F6IrMg in R-3, rhombohedral by r²SCAN → electric field gradient V_zz at Mg -0.22 ×10²¹ V/m², Mg quadrupolar asymmetry parameter η_Q 0.00, Mg quadrupolar coupling magnitude 1.05 MHz, highest-frequency Mg NQR line 0.314 MHz, electric field gradient V_zz at F 17.5 ×10²¹ V/m², F quadrupolar asymmetry parameter η_Q 0.14
La2MgPd3Sn4 in P-4m2, tetragonal by r²SCAN → electric field gradient V_zz at La 6.86 ×10²¹ V/m², La quadrupolar asymmetry parameter η_Q 0.03, La quadrupolar coupling magnitude 34.2 MHz, highest-frequency La NQR line 7.32 MHz, electric field gradient V_zz at Mg -0.55 ×10²¹ V/m², Mg quadrupolar asymmetry parameter η_Q 0.00
fergusonite LaNbO4 in C2/c, monoclinic by r²SCAN → electric field gradient V_zz at La 6.83 ×10²¹ V/m², La quadrupolar asymmetry parameter η_Q 0.22, La quadrupolar coupling magnitude 34.0 MHz, highest-frequency La NQR line 7.25 MHz, electric field gradient V_zz at Nb -10.5 ×10²¹ V/m², Nb quadrupolar asymmetry parameter η_Q 0.25; vs experiment: field gradient asymmetry = 0.44 (for La, by nuclear magnetic resonance, on a powder), quadrupole coupling = 36 MHz (for La, for ¹³⁹La, by nuclear magnetic resonance, on a powder)
Nb5Pt4Cu in P4/mmm by r²SCAN → electric field gradient V_zz at Cu -2.28 ×10²¹ V/m², Cu quadrupolar asymmetry parameter η_Q 0.00, Cu quadrupolar coupling magnitude 12.1 MHz, highest-frequency Cu NQR line 6.05 MHz
Al9Co3Sc2 in Cmcm, orthorhombic by r²SCAN → electric field gradient V_zz at Sc 0.53 ×10²¹ V/m², Sc quadrupolar asymmetry parameter η_Q 0.90, Sc quadrupolar coupling magnitude 2.80 MHz, highest-frequency Sc NQR line 0.548 MHz
KC2O2N7 in P21/c by r²SCAN → electric field gradient V_zz at K -1.06 ×10²¹ V/m², K quadrupolar asymmetry parameter η_Q 0.36, K quadrupolar coupling magnitude 1.54 MHz, highest-frequency K NQR line 0.789 MHz
InGa14Bi in Amm2 by r²SCAN → electric field gradient V_zz at In 3.38 ×10²¹ V/m², In quadrupolar asymmetry parameter η_Q 0.36, In quadrupolar coupling magnitude 63.2 MHz, highest-frequency In NQR line 10.4 MHz, electric field gradient V_zz at Bi 6.02 ×10²¹ V/m², Bi quadrupolar asymmetry parameter η_Q 0.39
OS2Yb2 in P2_1/c, monoclinic by r²SCAN → electric field gradient V_zz at O -1.22 ×10²¹ V/m², O quadrupolar asymmetry parameter η_Q 0.70, O quadrupolar coupling magnitude 0.752 MHz, highest-frequency O NQR line 0.209 MHz
Ca3O8P2 in P2_1/c, monoclinic by r²SCAN → electric field gradient V_zz at P -0.80 ×10²¹ V/m², P quadrupolar asymmetry parameter η_Q 0.19
MgNb2C in P63/mmc by r²SCAN → electric field gradient V_zz at Mg -1.63 ×10²¹ V/m², Mg quadrupolar asymmetry parameter η_Q 0.00, Mg quadrupolar coupling magnitude 7.85 MHz, highest-frequency Mg NQR line 2.36 MHz, electric field gradient V_zz at Nb 5.96 ×10²¹ V/m², Nb quadrupolar asymmetry parameter η_Q 0.00
GeLi2S4Zn in Pc, monoclinic by r²SCAN → electric field gradient V_zz at Zn -0.89 ×10²¹ V/m², Zn quadrupolar asymmetry parameter η_Q 0.58, Zn quadrupolar coupling magnitude 2.62 MHz, highest-frequency Zn NQR line 0.744 MHz, electric field gradient V_zz at Ge 0.50 ×10²¹ V/m², Ge quadrupolar asymmetry parameter η_Q 0.68
Bi3Br4GdO4 in P4mm, tetragonal by r2SCAN+rVV10 → electric field gradient V_zz at Gd 13.9 ×10²¹ V/m², Gd quadrupolar asymmetry parameter η_Q 0.00, Gd quadrupolar coupling magnitude 427 MHz, highest-frequency Gd NQR line 214 MHz
ClGd3S8Si2 in C2/c, monoclinic by r²SCAN → electric field gradient V_zz at Si -1.02 ×10²¹ V/m², Si quadrupolar asymmetry parameter η_Q 0.40, electric field gradient V_zz at Cl -4.33 ×10²¹ V/m², Cl quadrupolar asymmetry parameter η_Q 0.59, Cl quadrupolar coupling magnitude 8.54 MHz, highest-frequency Cl NQR line 4.51 MHz
BaRhBi2 in Cmcm by r2SCAN+rVV10 → electric field gradient V_zz at Ba -2.05 ×10²¹ V/m², Ba quadrupolar asymmetry parameter η_Q 0.97, Ba quadrupolar coupling magnitude 11.7 MHz, highest-frequency Ba NQR line 6.70 MHz, electric field gradient V_zz at Rh 1.49 ×10²¹ V/m², Rh quadrupolar asymmetry parameter η_Q 0.48
CsHgLaTe3 in Cmcm, orthorhombic by r2SCAN+rVV10 → electric field gradient V_zz at Cs 1.48 ×10²¹ V/m², Cs quadrupolar asymmetry parameter η_Q 0.51, Cs quadrupolar coupling magnitude 0.123 MHz, highest-frequency Cs NQR line 0.026 MHz, electric field gradient V_zz at La 4.29 ×10²¹ V/m²
Cr2MgSe6Sn in R3, rhombohedral by r²SCAN → electric field gradient V_zz at Mg 0.42 ×10²¹ V/m², Mg quadrupolar asymmetry parameter η_Q 0.00, Mg quadrupolar coupling magnitude 2.01 MHz, highest-frequency Mg NQR line 0.602 MHz, electric field gradient V_zz at Sn 2.30 ×10²¹ V/m², Sn quadrupolar asymmetry parameter η_Q 0.00
IrNTi2 in R-3m, rhombohedral by r²SCAN → electric field gradient V_zz at Ti -0.86 ×10²¹ V/m², Ti quadrupolar asymmetry parameter η_Q 0.00, Ti quadrupolar coupling magnitude 5.13 MHz, highest-frequency Ti NQR line 1.10 MHz, electric field gradient V_zz at N 0.13 ×10²¹ V/m², N quadrupolar asymmetry parameter η_Q 0.00
BrEu2P in R-3m, rhombohedral by r2SCAN+rVV10 → electric field gradient V_zz at Eu 5.70 ×10²¹ V/m², Eu quadrupolar asymmetry parameter η_Q 0.00, Eu quadrupolar coupling magnitude 125 MHz, highest-frequency Eu NQR line 37.4 MHz, electric field gradient V_zz at P 1.25 ×10²¹ V/m², P quadrupolar asymmetry parameter η_Q 0.00
La8NS3Se4 in R-3m, rhombohedral by r2SCAN+rVV10 → electric field gradient V_zz at N 0.19 ×10²¹ V/m², N quadrupolar asymmetry parameter η_Q 0.00, N quadrupolar coupling magnitude 0.094 MHz, highest-frequency N NQR line 0.070 MHz, electric field gradient V_zz at S 0.36 ×10²¹ V/m², S quadrupolar asymmetry parameter η_Q 0.57
LaIrGeO in P4/nmm by r²SCAN → electric field gradient V_zz at La 3.46 ×10²¹ V/m², La quadrupolar asymmetry parameter η_Q 0.00, La quadrupolar coupling magnitude 17.2 MHz, highest-frequency La NQR line 3.69 MHz, electric field gradient V_zz at Ge -3.36 ×10²¹ V/m², Ge quadrupolar asymmetry parameter η_Q 0.00
Ti2Pd9Sb in P4/mmm by r²SCAN → electric field gradient V_zz at Ti -0.23 ×10²¹ V/m², Ti quadrupolar asymmetry parameter η_Q 0.00, Ti quadrupolar coupling magnitude 1.38 MHz, highest-frequency Ti NQR line 0.295 MHz, electric field gradient V_zz at Sb 3.27 ×10²¹ V/m², Sb quadrupolar asymmetry parameter η_Q 0.00
Sr2FeReO6 in C2/m by r2SCAN+U → electric field gradient V_zz at Re -2.83 ×10²¹ V/m², Re quadrupolar asymmetry parameter η_Q 0.36, Re quadrupolar coupling magnitude 133 MHz, highest-frequency Re NQR line 38.8 MHz
ZrFeRhSi2 in I-4m2 by r²SCAN → electric field gradient V_zz at Zr -2.87 ×10²¹ V/m², Zr quadrupolar asymmetry parameter η_Q 0.90, Zr quadrupolar coupling magnitude 12.2 MHz, highest-frequency Zr NQR line 3.28 MHz, electric field gradient V_zz at Fe 3.39 ×10²¹ V/m², Fe quadrupolar asymmetry parameter η_Q 0.21
Li3Se8Y3Zr in R-3m, rhombohedral by r²SCAN → electric field gradient V_zz at Zr -0.53 ×10²¹ V/m², Zr quadrupolar asymmetry parameter η_Q 0.00, Zr quadrupolar coupling magnitude 2.24 MHz, highest-frequency Zr NQR line 0.672 MHz
Ba6Ca2Sr in Fmmm, orthorhombic by r²SCAN → electric field gradient V_zz at Sr -0.44 ×10²¹ V/m², Sr quadrupolar asymmetry parameter η_Q 0.24, Sr quadrupolar coupling magnitude 3.26 MHz, highest-frequency Sr NQR line 0.541 MHz, electric field gradient V_zz at Ca -0.10 ×10²¹ V/m², Ca quadrupolar asymmetry parameter η_Q 0.76
Cs3Te6TlU2 in C2/m, monoclinic by r2SCAN+rVV10 → electric field gradient V_zz at Tl -2.61 ×10²¹ V/m², Tl quadrupolar asymmetry parameter η_Q 0.63
Al2CoIr2ZnZr3 in Amm2, orthorhombic by r²SCAN → electric field gradient V_zz at Co 9.83 ×10²¹ V/m², Co quadrupolar asymmetry parameter η_Q 0.03, Co quadrupolar coupling magnitude 99.9 MHz, highest-frequency Co NQR line 21.4 MHz, electric field gradient V_zz at Zn 1.59 ×10²¹ V/m², Zn quadrupolar asymmetry parameter η_Q 0.54
Y2MgGeC in P4/mmm by r²SCAN → electric field gradient V_zz at Y -23.8 ×10²¹ V/m², Y quadrupolar asymmetry parameter η_Q 0.04, electric field gradient V_zz at Mg -5.52 ×10²¹ V/m², Mg quadrupolar asymmetry parameter η_Q 0.00, Mg quadrupolar coupling magnitude 26.5 MHz, highest-frequency Mg NQR line 7.96 MHz
Au4CaCu2 in I4/mmm, tetragonal by r²SCAN → electric field gradient V_zz at Ca 1.01 ×10²¹ V/m², Ca quadrupolar asymmetry parameter η_Q 0.00, Ca quadrupolar coupling magnitude 1.00 MHz, highest-frequency Ca NQR line 0.214 MHz, electric field gradient V_zz at Cu -0.43 ×10²¹ V/m², Cu quadrupolar asymmetry parameter η_Q 0.00
Fr2O12Te3Zr in R-3m, rhombohedral by r²SCAN → electric field gradient V_zz at Te -18.4 ×10²¹ V/m², Te quadrupolar asymmetry parameter η_Q 0.31
K4O8Pb3 in R-3m, rhombohedral by r²SCAN → electric field gradient V_zz at Pb 27.0 ×10²¹ V/m², Pb quadrupolar asymmetry parameter η_Q 0.38
Pd3RhZr4 in Pm, monoclinic by r²SCAN → electric field gradient V_zz at Rh 6.88 ×10²¹ V/m², Rh quadrupolar asymmetry parameter η_Q 0.26